Computed values

ScPtCo2 [#123], moments aligned in the same direction | TM | theoretical Eg: 0.00 eV
Mn3CoGa2 [#65] | r²SCAN | density: 7.37 g/cm^3 | signed distance to the hull of all other phases (positive above): 15 meV atom⁻¹ | cohesive energy: 3.60 eV atom⁻¹ | DOS at EF: 0.32 per eV per atom
Ag2MgSiSe3S [#8] | GW (G₀W₀@r2SCAN) | theoretical Eg: 2.20 eV
K3Cm(PO4)2 [P21/m] | r²SCAN | energy offset ΔE to the next same-spin valence band: 0.06 eV
Dy2S3 [#62] | r²SCAN | rms vibrational amplitude of dysprosium along a single axis at T = 298 K: 0.081 Å | rms vibrational amplitude of sulfur along a single axis at T = 298 K: 0.082 Å
LiCa2SbO [P4/mmm] | HSE | theoretical Eg: 0.97 eV
HfZrSb [I4/mmm] | r²SCAN | main component Vzz of the EFG tensor at Hf: -23.7 ×10²¹ V/m² | ηQ(Hf): 0.00 | Hf quadrupolar coupling constant CQ (absolute value): 1933 MHz | highest-frequency Hf NQR line: 414 MHz | main component Vzz of the EFG tensor at Zr: -4.79 ×10²¹ V/m² | ηQ(Zr): 0.87
Cs2RbMoBr6 [#225] | r2SCAN+U+rVV10 | formation energy from the elements: -1.59 eV atom⁻¹
BaAg2SiTe3Se [#1] | HSE06 with spin–orbit coupling | thermopower S (undoped, T = 300 K): 108 μV K⁻¹ | thermopower S (undoped, T = 600 K): 58 μV K⁻¹ | thermopower S (undoped, T = 900 K): 43 μV K⁻¹
alpha-BaZrF6, electron carriers | HSE06 with spin–orbit coupling (remark: The electrons are so heavy that they may hop rather than move in bands, which the calculation assumes) | maximum S²σ/τ at 300 K: 5.3 ×10¹⁰ W/(m K² s) | maximum S²σ/τ at 600 K: 6.0 ×10¹⁰ W/(m K² s) | maximum S²σ/τ at 900 K: 5.5 ×10¹⁰ W/(m K² s)
CsPb2PdBr8 [#2] | r2SCAN+rVV10 | E_above_hull: 51 meV atom⁻¹ | cohesive energy: 2.91 eV atom⁻¹ | density: 5.61 g/cm^3 | formation energy per atom including spin-orbit coupling: -0.926 eV atom⁻¹
Cs2La10Co2I17 [#12] | HSE | theoretical smallest valence-to-conduction band separation at the same k-point: 0.50 eV | theoretical band gap in the presence of spin-orbit coupling: 0.39 eV
Sr2Zn17 [#166], Zn 2p core electrons, reference: zinc, in space group 194 | r²SCAN | core-level binding energy referenced to the Fermi level: 1021.60 eV | ΔBE: -0.20 eV | initial-state core-level shift: -0.13 eV | screening correction to the initial-state core-level shift: -0.07 eV
SrLa2SnO6 [#146] | r²SCAN | hole effective mass in the ab plane: 2.1 m_e | hole effective mass along c: 7.2 m_e
Ni7Ge [P-6m2] | r²SCAN | energy width ΔE of the hyperbolic window: 0.00 eV | mean interband ε″ (800–2500 nm): 55
RhO2 [P42/mnm] | r²SCAN | Rh magnetic moment: 0.32 μ_B | O magnetic moment: 0.15 μ_B
AlGa3N4 [Pmm2] | SevenNet-0 (machine-learned potential) (remark: without LO-TO splitting) | highest phonon wavenumber at q = 0 (without LO–TO splitting): 676 cm⁻¹
RhSb3 [#204] | r2SCAN0 | formation energy from the elements: -0.64 eV atom⁻¹; vs measured: formation enthalpy = -135.2 kJ/mol (powder, high-temperature direct synthesis calorimetry)
PbSn7O16 [#65] | AMSET (on r2SCAN's bands) | electron mobility in the photodiode: 275.5 cm²/(V s) | hole drift mobility in the photodiode: 12.1 cm²/(V s)
ZrPt5As [#123] | r²SCAN | C11: 271 GPa | C12: 190 GPa | C13: 163 GPa | C33: 256 GPa | C44: 44.6 GPa | C66: 90.4 GPa
PmZnSbO [#129] | r²SCAN | electron density-of-states effective mass: 0.32 m_e | effective density of states at the conduction band edge at 300 K: 4.5e+18 per cm³ | spacing of the two lowest CBs: 0.91 eV | effective mass of a hole (m*h): 0.34 m_e | valence-band density-of-states effective mass: 2.6 m_e | effective valence band density of states (300 K): 1.1e+20 per cm³
Ca2MgSi2O7 [P21/c] | r²SCAN (remark: without LO-TO splitting) | highest phonon wavenumber at q = 0 (without LO–TO splitting): 1032 cm⁻¹
Rb3ScCl6 [#225] | r2SCAN+rVV10 | main component Vzz of the EFG tensor at Sc: 0.00 ×10²¹ V/m² | main component Vzz of the EFG tensor at Cl: 3.53 ×10²¹ V/m² | ηQ(Cl): 0.00 | Cl quadrupolar coupling constant CQ (absolute value): 6.98 MHz | highest-frequency Cl NQR line: 3.49 MHz
Ni3CoS4 [#215] | r²SCAN | Co magnetic moment: 1.47 μ_B